Simulation summary

| Compound | Space group | lab value | Functional | Result |
|---|---|---|---|---|
| antifluorite diberyllium boride | Fm3̄m | shear modulus 123 GPa (ceramic, ultrasonic velocity) | BEEF-vdW | G_iso 110 GPa; isotropic modulus of elasticity E 265 GPa; orientation-averaged Poisson's ratio 0.209; c11 270 GPa; c12 92.8 GPa; c13 92.8 GPa |
| KTP-type rubidium titanyl phosphate | - | - | rVV10 | G_iso 50.7 GPa; isotropic modulus of elasticity E 127 GPa; orientation-averaged Poisson's ratio 0.249; c11 155 GPa; c12 42.8 GPa; c13 46.8 GPa |
| cubic perovskite potassium manganese fluoride | Pm3̄m | shear modulus 30.96 GPa (cubic perovskite, 298 K, Hill average of single-crystal elastic constants, ultrasonic pulse), Poisson's ratio 0.294 (perovskite, single crystal, 298 K, Hill average of single-crystal constants, ultrasonic pulse), C11 115.3 GPa (perovskite, 293 K, sound velocity), C12 40.5 GPa (perovskite, single crystal, 298 K, Brillouin light scattering) | DFT-LDA | G_iso 30.8 GPa; isotropic modulus of elasticity E 82.2 GPa; orientation-averaged Poisson's ratio 0.335; c11 145 GPa; c12 52.2 GPa; c13 52.2 GPa |
| monoclinic LiN₃ (lithium azide) | C2/m | - | SCAN | G_iso 18.4 GPa; isotropic modulus of elasticity E 47.9 GPa; orientation-averaged Poisson's ratio 0.306; c11 74.1 GPa; c12 20.8 GPa; c13 18.6 GPa |
| orthorhombic potassium cyanide | Pmmn | - | BEEF-vdW | G_iso 5.70 GPa; isotropic modulus of elasticity E 15.3 GPa; orientation-averaged Poisson's ratio 0.341 |
| monazite lanthanum phosphate | - | shear modulus 53 GPa (monazite), Young's modulus 133 GPa (monazite), Poisson's ratio 0.28 (monazite) | MS2 | G_iso 51.3 GPa; isotropic modulus of elasticity E 134 GPa; orientation-averaged Poisson's ratio 0.303; c11 249 GPa; c12 74.9 GPa; c13 71.8 GPa |
| FeCr2O4 | Fd-3m | shear modulus 104.9 GPa (chromite, spinel, single crystal, 298 K), C11 322 GPa (chromite, spinel, single crystal, 298 K), C12 143.7 GPa (chromite, single crystal, 298 K) | DFT (PBEsol) | G_iso 59.6 GPa; isotropic modulus of elasticity E 162 GPa; orientation-averaged Poisson's ratio 0.362; c11 261 GPa; c12 163 GPa; c13 163 GPa |
| niobium tin carbide MAX phase | - | Young's modulus 216 GPa | vdW-DF-cx | G_iso 87.9 GPa; isotropic modulus of elasticity E 226 GPa; orientation-averaged Poisson's ratio 0.286; c11 274 GPa; c12 108 GPa; c13 138 GPa |
| skutterudite iridium triarsenide | - | - | rev-vdW-DF2 | G_iso 85.8 GPa; isotropic modulus of elasticity E 212 GPa; orientation-averaged Poisson's ratio 0.234; c11 259 GPa; c12 69.9 GPa; c13 69.9 GPa |
| chalcopyrite copper gallium diselenide | - | - | optB88-vdW | G_iso 27.2 GPa; isotropic modulus of elasticity E 71.2 GPa; orientation-averaged Poisson's ratio 0.306; c11 83.9 GPa; c12 50.1 GPa; c13 49.8 GPa |
| A15-type V₃Ge | - | C11 297 GPa, C12 113.3 GPa (A15, single crystal, 77 K) | DFT-LDA | G_iso 38.6 GPa; isotropic modulus of elasticity E 109 GPa; orientation-averaged Poisson's ratio 0.415; c11 242 GPa; c12 202 GPa; c13 202 GPa |
| EuIrGe3 | I4mm | - | r2SCANh | G_iso 51.9 GPa; isotropic modulus of elasticity E 133 GPa; orientation-averaged Poisson's ratio 0.285; c11 184 GPa; c12 46.4 GPa; c13 71.8 GPa |
| scheelite yttrium lithium fluoride | - | shear modulus 32 GPa, Young's modulus 75 GPa (tetragonal, single crystal, 300 K), Poisson's ratio 0.33 (tetragonal), C11 121 GPa (tetragonal, single crystal, 298 K), C12 60.9 GPa (single crystal), C13 52.6 GPa (ultrasonic) | PBE0 | G_iso 35.5 GPa; isotropic modulus of elasticity E 93.5 GPa; orientation-averaged Poisson's ratio 0.316; c11 125 GPa; c12 54.1 GPa; c13 61.7 GPa |
| tetragonal BaMn₂P₂ | I4/mmm | - | DFT-LDA | G_iso 49.9 GPa; isotropic modulus of elasticity E 128 GPa; orientation-averaged Poisson's ratio 0.286; c11 163 GPa; c12 70.7 GPa; c13 80.7 GPa |
| hexagonal Cr₂GaC (chromium gallium carbide) | P6₃/mmc | - | DFT (r2SCAN) | G_iso 94.9 GPa; isotropic modulus of elasticity E 233 GPa; c11 263 GPa; c12 92.2 GPa; c13 73.8 GPa; c33 284 GPa |
| chalcopyrite ZnSnAs2 | I-42d | Young's modulus 98 GPa | rVV10 | G_iso 28.6 GPa; isotropic modulus of elasticity E 72.6 GPa; orientation-averaged Poisson's ratio 0.268; c11 76.6 GPa; c12 40.2 GPa; c13 39.5 GPa |